Calculated properties

hexagonal vanadium diboride, spin-orbit: if heavy / phonons alone in r²SCAN, at 300 K / phonon contribution to the electrical resistivity at 300 K 8.04 uOhm cm / electron mean free path λ at 300 K (r2SCAN, with any SOC correction) 9.6 nm; vs experimental value: resistivity 13 μΩ cm (295 K, handbook value)
TiGaAl$_{2}$ (#123), spin-orbit: if heavy / phonons alone in r²SCAN, at 300 K / phonon contribution to the electrical resistivity at 300 K 14.04 uOhm cm / electron mean free path at 300 K 7.2 nm